Tb(SO₄)F·H₂O (P2₁/c, no. 14) | r2SCAN | per-axis rms displacement of Tb atoms from equilibrium at 0 K: 0.033 Å | per-axis rms displacement of H atoms from equilibrium at 0 K: 0.154 Å | per-axis rms displacement of S atoms from equilibrium at 0 K: 0.040 Å | per-axis rms displacement of O atoms from equilibrium at 0 K: 0.063 Å | per-axis rms displacement of F atoms from equilibrium at 0 K: 0.060 Å
hexagonal Mo₅Si₃ | r2SCAN | Drude plasma energy ħΩ_p: 3.25 eV | rms Fermi velocity ⟨v_F²⟩^(1/2): 2.72 ×10⁵ m/s | λ × ρ0: 13.4 ×10⁻¹⁶ Ω m² | lowest plasma frequency ωp: 2.85 eV | plasma frequency along the direction where it is highest: 3.94 eV | ρλ product along the best axis: 9.91 ×10⁻¹⁶ Ω m²
Sn(100) on Ni2Si(100) (Co2Si structure) | r²SCAN+rVV10 | reversible work per unit area to separate the interface into two free surfaces: 2.15 J m⁻² | adhesion work (no more than twice the surface energy of the metal): 1.19 J m⁻² | contact angle θ: 0 deg | equilibrium interface separation deq: 1.72 Å
vaterite CaCO3 (C2/c) | r2SCAN | modulus of rigidity: 25.5 GPa | elastic modulus: 68.4 GPa | negative ratio of transverse to axial strain: 0.34 | volumetric mass density: 2.66 g cm⁻³ | hydrostatic bulk modulus: 66.7 GPa | elastic anisotropy (universal index): 0.61 [measured: CaCO3 (R-3c): bulk modulus 67 GPa (powder, synchrotron X-ray diffraction to 1.75 GPa); CaCO3 (calcite, R-3c): shear modulus 32 GPa (isotropic polycrystal average), Young's modulus 84.3 GPa, Poisson's ratio 0.31, density 2.72 g/cm³]
Li2ZnGeSe4 (I-42m) | rev-vdW-DF2 | heat of formation: -0.75 eV/atom
wurtzite InSb, under +1.12% shear between [112̄0] and [0001] | r²SCAN+D3(BJ) (remark: doubtful: the gap is so narrow that the bands may be crossed or inverted) | calculated VBM–CBM gap: 0.14 eV [measured: unstrained InSb (sphalerite, F-43m): band gap 0.18 eV (at Γ)]
I2 O8 U1 (P2₁/c, no. 14) | r2SCAN | stiffness matrix element C46: -10.7 GPa
Pd14CuSi (Amm2) | r2SCAN | N(EF): 1.12 per eV per atom
ScMn₂Co₄Ga intermetallic (P4/mmm, no. 123) | revTPSS (remark: the magnetic order is undecided) | largest atom-resolved magnetic moment: 2.84 μB | saturation magnetic polarisation Js: 1.02 T | absolute DOS spin polarization at EF: 39 %
CaAg10Zn2 (Fmmm) | r2SCAN | mean Bader effective charge QB of Ca: 1.46 e | mean Bader effective charge QB of Ag: -0.18 e | mean Bader effective charge QB of Zn: 0.18 e
PdHg (110) (P4/mmm)/Ir₂Si (001) (Pnma) | r²SCAN+rVV10 | work per unit area to separate the interface into two free surfaces: 2.66 J m⁻² | shortest interatomic distance across the interface: 2.35 Å | contact potential difference: -0.47 eV
CaSc₂Pd₃ intermetallic (P4/mmm, no. 123) | r2SCAN | shortest Sc–Pd bond length: 2.77 Å | shortest Ca–Pd bond length: 3.14 Å
Ca₂MgPt₄Al₃ intermetallic (P4̄m2, no. 115), substitutional Cd impurity at the Mg site (Cd_Mg), 1 of 4 replaced | r2SCAN | DOS near EF (about ±0.4 eV): 0.413 states/eV per atom
RhZn₂ intermetallic (Fddd, no. 70) | r2SCAN | N(EF): 0.39 per eV per atom
La₂Sb (lanthanum antimonide) (P4/nmm, no. 129) | r2SCAN | V/N: 33.5 Å^3/atom [measured: La2Sb (I4/mmm): volume 32.32 Å³/atom (diffraction)]
D022-ScAl₃ (I4/mmm, no. 139) | r2SCAN | V/N: 17.6 Å^3/atom